DFT results

crystal; space group; expt.; theory; remark; result
FeWB; Pnma, orthorhombic; ordered moment = 0.8 μB (for Fe, 8 K, neutron powder diffraction); r2SCAN; -; "largest atomic moment 2.00 μB; magnetisation 0.00 T; size of the spin polarisation at Fermi level 0.00 %; lead of parallel spins over the best other order -65 meV per magnetic atom"
a-Al–Y–Hf–Zr–O (18.6 at.% Al, 9.1 at.% Y, 6.8 at.% Hf, 3.4 at.% Zr and 62 at.% O); -; -; r²SCAN with HSE06's shift; a learned potential made the glass; "computed Tauc gap 5.679 eV; refractive index at 633 nm 1.882"
r-BS; R-3m, rhombohedral; -; HSE06+D3(BJ); -; computed smallest direct gap 4.267 eV
Ba6NiIn2; P-62m; -; PBEsol; -; formation energy -0.15 eV/atom